Computed values

Within r2SCAN meta-GGA, a (111) slab of CrB-type AlHf in Cmcm is found to have an E<sub>surf</sub> of 1.9 J m⁻².
A (010) slab of triclinic Ge<sub>7</sub>Si<sub>25</sub> in P1 (top layer Ge<sub>2</sub>Si<sub>6</sub>, then GeSi<sub>7</sub>, from the bulk band edges) was studied in r2SCAN meta-GGA, where its conduction band minimum below the vacuum level equals 4.1 eV.
Within r2SCAN meta-GGA, orthorhombic IrTaY in Imma is found to have an incompressibility of 169 GPa.
Within HSE06 hybrid DFT, rhombohedral Li<sub>2</sub>CN<sub>2</sub> in R-3m is found to have a mean atomic volume of 11 A^3/atom. Experimentally, Li2CN2 (I4/mmm) has a volume of 11.78 Å³/atom (diffraction).
amorphous Ta62Cu38 was studied in r2SCAN meta-GGA (remark: a learned potential made the glass; some cells are partly ordered), where its harmonic phonon specific heat at 100 K equals 0.130 J/g·K, its harmonic phonon specific heat at 150 K equals 0.155 J/g·K, its harmonic phonon specific heat at 200 K equals 0.166 J/g·K, its harmonic phonon specific heat at 250 K equals 0.172 J/g·K, its harmonic phonon specific heat at 300 K equals 0.175 J/g·K and its harmonic phonon specific heat at 400 K equals 0.178 J/g·K.
A substitutional As impurity at the Sb site in cubic AgBa<sub>2</sub>Sb in Fm-3m (at the chemical potential limit most favorable to the defect) was studied in r2SCAN+rVV10 with HSE06 band edges, where its formation energy with the Fermi level at midgap equals 0.25 eV.
ZnWO4 in P21/c was studied in r2SCAN meta-GGA, where its cohesive energy with SOC equals 5.43 eV atom⁻¹.
monoclinic CoCu<sub>2</sub>F<sub>9</sub> in C2/m was studied in r2SCAN+U, where its net magnetic moment μ equals 0.0 μB per atom.
Within r2SCAN meta-GGA, orthorhombic In<sub>4</sub>Mg<sub>3</sub>La<sub>2</sub> in Cmce is found to have a plasma frequency ω<sub>p</sub> of 2.83 eV, a r.m.s. Fermi speed of 4.03 ×10⁵ m/s, a ρ<sub>0</sub> × λ of 26.7 ×10⁻¹⁶ Ω m², an ω<sub>p</sub>,min of 2.47 eV, a largest principal plasma frequency of 3.08 eV and a best-axis ρλ of 22.5 ×10⁻¹⁶ Ω m².
tetragonal Pd<sub>4</sub>SrSi<sub>4</sub> in P4<sub>2</sub>/nmc was studied in r2SCAN meta-GGA, where its plasma frequency ω<sub>p</sub> equals 3.65 eV, its r.m.s. Fermi speed equals 5.26 ×10⁵ m/s, its ρ<sub>0</sub> × λ equals 21.3 ×10⁻¹⁶ Ω m², its ω<sub>p</sub>,min equals 3.47 eV, its largest principal plasma frequency equals 3.99 eV and its best-axis ρλ equals 18.5 ×10⁻¹⁶ Ω m².
Within r2SCAN meta-GGA, orthorhombic CuZr<sub>2</sub>As in Amm2 is found to have a reflectance dip wavelength of 700 nm and a dip reflectance of 42 %.
Within PET-OMat-S+D3(BJ) (machine-learned potential), rhombohedral ordered Hg<sub>0.8</sub>Cd<sub>0.2</sub>Se<sub>0.2</sub>Te<sub>0.8</sub> in R3m (+1.2% shear, axes [11-20] and [0001]) is found to have an E<sub>strained</sub> − E<sub>unstrained</sub> of 0.143 meV per atom and a shear stress of 0.122 GPa.